First-principles data

DFT-r2SCAN predicts that lanthanum ruthenium rhodium germanide (La2Ru2RhGe) (C2/m, monoclinic) (remark: the magnetic order is undecided) has a maximum local moment m_max of 0.13 μB, a μ_0M_s of 0.03 T, a Fermi-level spin polarization magnitude of 4 % and an energetic preference for ferromagnetism over the lowest-lying alternative ordering of 2 meV per magnetic atom. DFT-HSE06 gives nickel manganese oxide (NiMnO3) (C2/m, monoclinic) a maximum local moment m_max of 2.65 μB, a μ_0M_s of 0.68 T and an energetic preference for ferromagnetism over the lowest-lying alternative ordering of -25 meV per magnetic atom. Experimentally, NiMnO3 (R-3) has an ordered moment of 2.2 μB (for Mn, neutron diffraction). Experimentally, NiMnO3 (ilmenite, R-3) has a saturation magnetisation of 0.126 T (298 K). DFT-r2SCAN predicts that high-temperature V3O5 (C2/c) has a maximum local moment m_max of 1.42 μB, a μ_0M_s of 0.72 T, a Fermi-level spin polarization magnitude of 100 % and an energetic preference for ferromagnetism over the lowest-lying alternative ordering of 50 meV per magnetic atom. In experiments on V3O5 (P2/c), the ordered moment is 1.28 μB (for V, 1.5 K, neutron powder diffraction). DFT-r2SCAN gives MnRuCu3As (Cmcm) a maximum local moment m_max of 3.99 μB, a μ_0M_s of 0.00 T, a Fermi-level spin polarization magnitude of 0.00 % and an energetic preference for ferromagnetism over the lowest-lying alternative ordering of -41 meV per magnetic atom. r2SCAN+U gives chromium oxide (Cr3O5) (C2/c, monoclinic) a maximum local moment m_max of 2.24 μB, a μ_0M_s of 1.18 T, a Fermi-level spin polarization magnitude of 100 % and an energetic preference for ferromagnetism over the lowest-lying alternative ordering of 14.6 meV per magnetic atom. r2SCAN+U gives iron molybdenum oxide (Fe2MoO6) (P6_3/mmc, hexagonal) a maximum local moment m_max of 3.82 μB, a μ_0M_s of 0.00 T and an energetic preference for ferromagnetism over the lowest-lying alternative ordering of -198 meV per magnetic atom. DFT-r2SCAN predicts that the Sc-Fe-Ir compound Sc2Fe3Ir (P6_3/mmc, hexagonal) has a maximum local moment m_max of 2.70 μB, a μ_0M_s of 0.82 T, a Fermi-level spin polarization magnitude of 10 % and an energetic preference for ferromagnetism over the lowest-lying alternative ordering of 52 meV per magnetic atom. DFT-r2SCAN predicts that Fe3Zn2B (P4132) (remark: the magnetic order is undecided) has a maximum local moment m_max of 2.40 μB, a μ_0M_s of 1.20 T and a Fermi-level spin polarization magnitude of 24 %. DFT-r2SCAN gives lanthanum manganese iridium nitride (La2MnIrN4) (I4_1/a, tetragonal) (remark: the magnetic order is undecided) a maximum local moment m_max of 1.96 μB, a μ_0M_s of 0.00 T, a Fermi-level spin polarization magnitude of 0.00 % and an energetic preference for ferromagnetism over the lowest-lying alternative ordering of -6 meV per magnetic atom. DFT-r2SCAN predicts that chromium nickel silicide (CrNiSi2) (P2_1, monoclinic) (remark: the magnetic order is undecided) has a maximum local moment m_max of 0.89 μB, a μ_0M_s of 0.23 T, a Fermi-level spin polarization magnitude of 30 % and an energetic preference for ferromagnetism over the lowest-lying alternative ordering of 2 meV per magnetic atom. DFT-r2SCAN gives barium lanthanum nickel arsenide (Ba2La2NiAs4) (P6_3/mmc, hexagonal) (remark: the magnetic order is undecided) a maximum local moment m_max of 0.56 μB, a μ_0M_s of 0.04 T, a Fermi-level spin polarization magnitude of 24 % and an energetic preference for ferromagnetism over the lowest-lying alternative ordering of 0.0 meV per magnetic atom. r2SCAN+U predicts that Ca2MnSnO6 (P21/c) has a maximum local moment m_max of 2.64 μB, a μ_0M_s of 0.31 T and an energetic preference for ferromagnetism over the lowest-lying alternative ordering of 3 meV per magnetic atom. r2SCAN+U predicts that NiLaB3O7 (Cmme, orthorhombic) has a maximum local moment m_max of 1.68 μB, a μ_0M_s of 0.00 T and an energetic preference for ferromagnetism over the lowest-lying alternative ordering of -5 meV per magnetic atom. DFT-r2SCAN gives barium silver manganese oxide (BaAg2MnO6) (P1, triclinic) (remark: the magnetic order is undecided) a maximum local moment m_max of 1.12 μB, a μ_0M_s of 0.08 T, a Fermi-level spin polarization magnitude of 99 % and an energetic preference for ferromagnetism over the lowest-lying alternative ordering of 0.0 meV per magnetic atom. r2SCAN+U gives Li2VF5 (C2/c) a maximum local moment m_max of 1.52 μB, a μ_0M_s of 0.00 T and an energetic preference for ferromagnetism over the lowest-lying alternative ordering of -1 meV per magnetic atom. DFT-r2SCAN predicts that Sc2MoAl3 (R-3m) (remark: the magnetic order is undecided) has a maximum local moment m_max of 0.21 μB, a μ_0M_s of 0.00 T, a Fermi-level spin polarization magnitude of 0.00 % and an energetic preference for ferromagnetism over the lowest-lying alternative ordering of -2 meV per magnetic atom. DFT-r2SCAN gives the Zr-Ti-Mn compound Zr3Ti2Mn3 (R3m, rhombohedral) a maximum local moment m_max of 3.32 μB, a μ_0M_s of 0.12 T and a Fermi-level spin polarization magnitude of 13 %. r2SCAN+U gives Be4NiO5 (Pmn21) a maximum local moment m_max of 1.62 μB, a μ_0M_s of 0.00 T and an energetic preference for ferromagnetism over the lowest-lying alternative ordering of -18 meV per magnetic atom. DFT-r2SCAN predicts that iron platinum silicide (FePtSi2) (Pmn2_1, orthorhombic) has a maximum local moment m_max of 1.65 μB, a μ_0M_s of 0.00 T, a Fermi-level spin polarization magnitude of 0.00 % and an energetic preference for ferromagnetism over the lowest-lying alternative ordering of -28 meV per magnetic atom. DFT-r2SCAN gives MgNi2Pd5 (P4/mmm) a maximum local moment m_max of 1.02 μB, a μ_0M_s of 0.30 T, a Fermi-level spin polarization magnitude of 60 % and an energetic preference for ferromagnetism over the lowest-lying alternative ordering of 13 meV per magnetic atom. DFT-r2SCAN gives Fe2Co2Ge (R-3m) a maximum local moment m_max of 3.02 μB, a μ_0M_s of 1.65 T, a Fermi-level spin polarization magnitude of 23 % and an energetic preference for ferromagnetism over the lowest-lying alternative ordering of 121 meV per magnetic atom. DFT-r2SCAN gives titanium tantalum oxide (TiTaO4) (Cmm2, orthorhombic) (remark: the magnetic order is undecided) a maximum local moment m_max of 0.53 μB, a μ_0M_s of 0.10 T, a Fermi-level spin polarization magnitude of 78 % and an energetic preference for ferromagnetism over the lowest-lying alternative ordering of 0.0 meV per magnetic atom. DFT-r2SCAN gives the Ca-Mn-Al compound CaMn4Al8 (I4/mmm, tetragonal) a maximum local moment m_max of 3.09 μB, a μ_0M_s of 0.00 T, a Fermi-level spin polarization magnitude of 0.00 % and an energetic preference for ferromagnetism over the lowest-lying alternative ordering of -18 meV per magnetic atom. HSE06+D3 gives MnPo (F-43m, cubic) a maximum local moment m_max of 4.50 μB, a μ_0M_s of 0.00 T and an energetic preference for ferromagnetism over the lowest-lying alternative ordering of -55 meV per magnetic atom.